Calculated properties

Task: estimate the PBEsol+DMFT result for MgTi2B6 (P6/mmm).
Answer: electronic specific heat coefficient 4.509 mJ/(mol K²)

Task: estimate the r²SCAN result for Ni0.56Y0.36Si0.08 glass (remark: a learned potential made the glass).
Answer: vibrational entropy at 300 K 4.35 k_B per atom and zero-point energy per atom 28.9 meV per atom

Task: estimate the r2SCAN, quasi-harmonic to first order, at constant pressure, with the electrons' part, if any result for tetragonal platinum titanium oxide (Pt2TiO6) (P42/mnm).
Answer: constant-pressure heat capacity Cp at 300 K computed with the r2SCAN functional 161.1 J/(mol K)

Q: What does r²SCAN give for monoclinic scandium titanium nickel nitride (Sc2Ti4Ni3N3) (C2/c)?
A: The E_hull is 102 meV per atom, the cohesive energy per atom is 5.78 eV/atom, the N(EF) is 0.60 per eV per atom, the γ_band is 17.0 mJ/(mol K²) and the density ρ is 5.61 g/cm³.

Task: estimate the r2SCAN, quasi-harmonic to first order, at constant pressure, with the electrons' part, if any result for rhombohedral ordered Mg0.5Zn0.5SnO3 (R3).
Answer: constant-pressure heat capacity Cp at 300 K computed with the r2SCAN functional 96.5 J/(mol K)

Q: What does r²SCAN give for orthorhombic intermetallic YZn3 (Pnma)?
A: The E_hull is 0.0 meV per atom, the cohesive energy per atom is 2.54 eV/atom, the N(EF) is 0.42 per eV per atom, the γ_band is 4.00 mJ/(mol K²) and the density ρ is 6.56 g/cm³.

Task: estimate the r²SCAN result for monoclinic intermetallic Sr2Zn3Ga2 (C2/m).
Answer: E_hull 75 meV per atom, cohesive energy per atom 2.28 eV/atom, N(EF) 0.58 per eV per atom, γ_band 9.52 mJ/(mol K²) and density ρ 5.02 g/cm³

Q: What does PBEsol+DMFT give for trigonal chromium tantalum tungsten nitride (Cr2TaWN4) (P3)?
A: The electronic specific heat coefficient is 31.192 mJ/(mol K²).

Task: estimate the r²SCAN result for brownmillerite barium indate (Ba2In2O5).
Answer: S_vib at 50 K 25.2 J/(mol K), S_vib at 100 K 79.2 J/(mol K), S_vib at 200 K 175.5 J/(mol K), S_vib at 298 K 247.5 J/(mol K), S_vib at 600 K 391.5 J/(mol K) and S_vib at 1000 K 503.1 J/(mol K)

Task: estimate the r²SCAN result for hexagonal intermetallic CaRh2Zn3 (P6/mmm).
Answer: E_hull 0.0 meV per atom, cohesive energy per atom 3.43 eV/atom, N(EF) 0.29 per eV per atom, γ_band 4.02 mJ/(mol K²) and density ρ 7.24 g/cm³

Q: What does r²SCAN give for Mg0.6Ni0.21Al0.19 glass (remark: a learned potential made the glass)?
A: The vibrational entropy at 300 K is 3.55 k_B per atom and the zero-point energy per atom is 37.7 meV per atom.

Task: estimate the r²SCAN result for monoclinic zinc manganese selenide (Zn4MnSe5) (Cm).
Answer: Cv(50 K) 84 J/(mol K), Cv(100 K) 166 J/(mol K), Cv(200 K) 222 J/(mol K), Cv(298 K) 237 J/(mol K), Cv(600 K) 246 J/(mol K) and Cv(1000 K) 248 J/(mol K)

Q: What does r2SCAN+U give for orthorhombic sodium chromium fluoride (NaCrF6) (Pnma)?
A: The Cv(50 K) is 43.2 J/(mol K), the Cv(100 K) is 85.6 J/(mol K), the Cv(200 K) is 136.0 J/(mol K), the Cv(298 K) is 160.8 J/(mol K), the Cv(600 K) is 187.2 J/(mol K) and the Cv(1000 K) is 195.2 J/(mol K).

Q: What does PBEsol+DMFT give for tetragonal intermetallic Zr4PdAu (P4/mmm)?
A: The electronic specific heat coefficient is 7.518 mJ/(mol K²).

Task: estimate the r²SCAN result for trigonal intermetallic MgTiPd2Al2 (P-3m1).
Answer: E_hull 96 meV per atom, cohesive energy per atom 4.25 eV/atom, N(EF) 0.58 per eV per atom, γ_band 8.16 mJ/(mol K²) and density ρ 5.90 g/cm³

Task: estimate the r²SCAN result for tetragonal hafnium titanium germanide (HfTiGe) (I4/mmm).
Answer: E_hull 7 meV per atom, cohesive energy per atom 5.72 eV/atom, N(EF) 0.52 per eV per atom, γ_band 3.66 mJ/(mol K²), density ρ 9.33 g/cm³ and ΔEf with SOC -0.745 eV/atom

Q: What does r²SCAN give for rhombohedral lithium strontium zinc germanide (Li2SrZn2Ge2) (R-3m)?
A: The E_hull is 0.0 meV per atom, the cohesive energy per atom is 2.74 eV/atom, the N(EF) is 0.20 per eV per atom, the γ_band is 3.22 mJ/(mol K²) and the density ρ is 4.62 g/cm³.

Q: What does r²SCAN give for BiMgVO5 (P21/c)?
A: The S_vib at 50 K is 13.6 J/(mol K), the S_vib at 100 K is 44.8 J/(mol K), the S_vib at 200 K is 109.6 J/(mol K), the S_vib at 298 K is 164.8 J/(mol K), the S_vib at 600 K is 282.4 J/(mol K) and the S_vib at 1000 K is 379.2 J/(mol K).

Task: estimate the r2SCAN, harmonic result for orthorhombic intermetallic La3Ni (Pnma).
Answer: first phonon band gap edge ratio from r2SCAN (upper/lower, 1 when there is no gap) 1.05, r2SCAN ZPE 13.7 meV per atom and lattice vibrational entropy (r2SCAN, T = 298 K) 212.0 J/(mol K)

Q: What does r²SCAN give for tetragonal calcium copper silver phosphide (Ca2Cu3AgP4) (P-4m2)?
A: The E_hull is 98 meV per atom, the cohesive energy per atom is 3.79 eV/atom, the N(EF) is 0.34 per eV per atom, the γ_band is 7.9 mJ/(mol K²) and the density ρ is 5.03 g/cm³.

Q: What does harmonic phonons (r2SCAN, with PBEsol+U's Born charges) give for monoclinic lanthanum iridium oxide (La2IrO6) (P21/c)?
A: The first phonon band gap edge ratio from r2SCAN (upper/lower, 1 when there is no gap) is 1.04, the r2SCAN ZPE is 59.5 meV per atom, the lattice vibrational entropy (r2SCAN, T = 298 K) is 206.1 J/(mol K) and the isochoric heat capacity at 298 K from r2SCAN harmonic lattice dynamics is 179.1 J/(mol K).

Experimentally, PtGe (Pnma) has a Sommerfeld coefficient of 1.39 mJ/(mol K²) (below 6 K, from the heat capacity, on a polycrystal) and a formation enthalpy of -90.79 kJ/mol (direct synthesis calorimetry).
Q: What does r²SCAN give for monoclinic platinum monogermanide (PtGe) (C2/m)?
A: The E_hull is 100 meV per atom, the cohesive energy per atom is 5.15 eV/atom, the N(EF) is 0.27 per eV per atom, the γ_band is 1.28 mJ/(mol K²), the density ρ is 13.08 g/cm³ and the ΔEf with SOC is -0.338 eV/atom.

Measurements on V2CAs (P63/mmc) find a Sommerfeld coefficient of 11.68 mJ/(mol K²) (MAX phase, low-temperature heat capacity).
Q: What does r²SCAN give for V2CAs MAX phase?
A: The superconducting gap Δ is 0.29 meV, the relative variation of the superconducting energy gap Δ is 51 %, the London penetration depth λL is 59 nm, the ξ is 170 nm, the renormalized Sommerfeld coefficient γ0(1 + λep) is 8.6 mJ/(K² mol of formula units) and the N(EF) for both spins is 0.62 per eV per atom.

Task: estimate the r²SCAN result for orthorhombic barium niobium fluoride (Ba3NbF10) (Cmcm).
Answer: Cv(50 K) 74 J/(mol K), Cv(100 K) 167 J/(mol K), Cv(200 K) 269 J/(mol K), Cv(298 K) 307 J/(mol K), Cv(600 K) 337 J/(mol K) and Cv(1000 K) 344 J/(mol K)

Q: What does r2SCAN, harmonic give for löllingite-type ruthenium diarsenide (RuAs2)?
A: The first phonon band gap edge ratio from r2SCAN (upper/lower, 1 when there is no gap) is 1, the r2SCAN ZPE is 38.9 meV per atom and the lattice vibrational entropy (r2SCAN, T = 298 K) is 81.3 J/(mol K).

Q: What does r²SCAN give for orthorhombic vanadium carbide (V3C2) (Cmcm)?
A: The E_hull is 27 meV per atom, the cohesive energy per atom is 6.44 eV/atom, the N(EF) is 0.45 per eV per atom, the γ_band is 5.30 mJ/(mol K²) and the density ρ is 6.06 g/cm³.

Q: What does r²SCAN give for orthorhombic thallium fluoroberyllate (Tl2BeF4) (Pnma)?
A: The Cv(50 K) is 74.2 J/(mol K), the Cv(100 K) is 102.2 J/(mol K), the Cv(200 K) is 130.2 J/(mol K), the Cv(298 K) is 146.3 J/(mol K), the Cv(600 K) is 165.2 J/(mol K) and the Cv(1000 K) is 170.8 J/(mol K).

Task: estimate the r2SCAN+rVV10 result for rhombohedral manganese platinum selenide (MnPt3Se8) (R-3m).
Answer: S_vib at 50 K 48 J/(mol K), S_vib at 100 K 142 J/(mol K), S_vib at 200 K 302 J/(mol K), S_vib at 298 K 412 J/(mol K), S_vib at 600 K 614 J/(mol K) and S_vib at 1000 K 766 J/(mol K)

Task: estimate the r²SCAN result for Sc5Ni4Au (P4/mmm).
Answer: E_hull 11 meV per atom, cohesive energy per atom 4.75 eV/atom, N(EF) 0.73 per eV per atom, γ_band 17.2 mJ/(mol K²), density ρ 6.67 g/cm³ and ΔEf with SOC -0.543 eV/atom

Task: estimate the r²SCAN result for tetragonal intermetallic Ba2Au3Zn4In (P-4m2).
Answer: E_hull 36 meV per atom, cohesive energy per atom 2.76 eV/atom, N(EF) 0.51 per eV per atom, γ_band 11.9 mJ/(mol K²), density ρ 8.89 g/cm³ and ΔEf with SOC -0.506 eV/atom

Q: What does r²SCAN give for hexagonal gallium titanium nitride (GaTi3N2) (P63/mmc)?
A: The E_hull is 21 meV per atom, the cohesive energy per atom is 5.93 eV/atom, the N(EF) is 0.58 per eV per atom, the γ_band is 8.16 mJ/(mol K²) and the density ρ is 5.68 g/cm³.

Q: What does r²SCAN give for monoclinic hafnium niobium aluminum carbide (Hf2Nb4Al3C3) (C2/c)?
A: The E_hull is 34 meV per atom, the cohesive energy per atom is 6.68 eV/atom, the N(EF) is 0.31 per eV per atom, the γ_band is 8.9 mJ/(mol K²), the density ρ is 7.74 g/cm³ and the ΔEf with SOC is -0.674 eV/atom.